Calculated properties

We ran DFT (PBEsol) on MgAuPtAl (F-43m, No. 216) and found that its resistivity at 300 K is 10.4 μΩ cm. We ran r2SCAN+rVV10 shifted to the HSE06 gap on C₈H₂₁NO₄S (P-1, No. 2) and found that its refractive index at long wavelengths is 1.55, its electronic permittivity is 2.41, its refractive index at 589 nm is 1.56, its birefringence at long wavelengths is 0.015, its birefringence at 589 nm is 0.016 and its Abbe number is 80. When 3R-CuCrO₂ is calculated with revPBE+D3, Reuss's bound, as under hydrostatic pressure, the bulk modulus is 131 GPa. In experiments on CuCrO2 (R-3m), the bulk modulus is 156.7 GPa (powder, high-pressure X-ray diffraction). We ran r2SCAN+rVV10 on AgAlS₂(101) [I-42d] deposited on SrTiO₃(110) [Pm-3m] and found that its work of separation is 0.796 J/m², its shortest distance across is 1.74 Å and its interface dipole is 0.920 eV.